{"compound": "LaSb3O9", "space_group": "Cmcm", "system": "N at the O position, 8f site at (0, 0.16, 0.62), most favorable growth conditions for the defect", "method": "r²SCAN with HSE06 band edges", "formation energy at the VBM for charge state 0 [eV]": 3.97, "formation energy at the VBM for charge state -1 [eV]": 6.38}
{"compound": "VCoPt2", "space_group": "P4/mmm", "method": "r2SCAN meta-GGA", "vanadium electric field gradient (V_zz) [×10²¹ V/m²]": -2.36, "EFG asymmetry parameter η at the V site": 0.00, "magnitude of C_Q(V) [MHz]": 2.96, "highest pure quadrupole resonance frequency of vanadium [MHz]": 0.635, "EFG asymmetry parameter η at the Co site": 0.00}
{"compound": "Au14SnAs", "space_group": "Amm2", "method": "r2SCAN meta-GGA", "DOS at E_F [per eV per atom]": 0.27}
{"compound": "InB3N2As2", "space_group": "Amm2", "method": "MACE-MPA-0 (machine-learned potential)", "lowest optical phonon frequency at Γ (imaginary shown as negative) [cm^-1]": 63.80}
{"compound": "strontium carbodiimide", "space_group": "Pnnm", "method": "r²SCANh", "remark": "without LO-TO splitting", "highest phonon wavenumber at q = 0 (without LO–TO splitting) [cm^-1]": 2095}
{"compound": "BaGaTaO5", "space_group": "C2/c", "method": "r2SCAN meta-GGA", "shortest Ga–O distance [Å]": 1.85, "shortest Ta–O distance [Å]": 1.96, "shortest Ba–O distance [Å]": 2.62}
{"compound": "LaRhIn", "space_group": "P-62m", "method": "r2SCAN meta-GGA", "phonon cutoff energy [meV]": 22}
{"compound": "SrV2O5", "space_group": "Pmmn", "method": "DFT-LDA", "remark": "doubtful: it includes the strain energy of another functional's geometry", "formation enthalpy [eV/atom]": -3.03}
{"compound": "phosphonium bromide", "space_group": "P4/nmm", "system": "+3% [100]/[001] shear strain", "method": "rVV10", "lowest optical phonon frequency at Γ (imaginary shown as negative) [cm^-1]": 59.95}
{"compound": "ordered Y3GeSe1.5S0.5", "space_group": "P-1", "system": "neutral Y-site vacancy (next to 1 Ge, 2 S and 3 Se), 36-atom supercell, elemental reference states", "method": "r²SCAN+SOC", "remark": "doubtful: it includes the strain energy of another functional's geometry", "defect formation enthalpy ΔH_f [eV]": 2.19}
{"compound": "Heusler Co2MnGa", "method": "rVV10", "computed energy band gap [eV]": 0.00, "experimental value": "band gap = 0 eV (L2_1 full Heusler, metallic, no gap)"}
{"compound": "C2H9N4NaO3S", "space_group": "P-1", "method": "r²SCAN+rVV10", "band gap pressure coefficient [meV/GPa]": -67.4, "computed derivative of the band gap with respect to ln V [eV]": 1.39, "computed rate of change of the minimum vertical gap with the natural logarithm of volume [eV]": 1.37, "bulk modulus −V(∂P/∂V) [GPa]": 20.6}
{"compound": "ScCo2RhB", "space_group": "P4/mmm", "method": "r2SCAN meta-GGA", "occupation n_2p per B atom": 2.7, "mean energy of the filled boron 2p states measured from the Fermi level [eV]": -4.60}
{"compound": "scheelite-type barium tungsten oxide", "method": "r2SCAN meta-GGA", "in-plane (ab) hole effective mass [mₑ]": 3.7, "c-axis hole mass m_h,c [mₑ]": 9.4}
{"compound": "beta-trisilicon tetranitride", "space_group": "P63/m", "system": "Mg–Mg complex (Mg(Si)–Mg(Si))", "method": "PBE0", "remark": "the host may rearrange around Mg_Si–Mg_Si(0); the host may rearrange around Mg_Si–Mg_Si(-1)", "ε(0/-) − E_v [eV]": 1.50}
{"compound": "Y3AgAl3Ge2", "space_group": "P-62m", "method": "r2SCAN meta-GGA", "mean Y Bader volume [Å³]": 16.2, "mean Ag Bader volume [Å³]": 27.3, "mean Al Bader volume [Å³]": 15.7, "mean Ge Bader volume [Å³]": 30.2}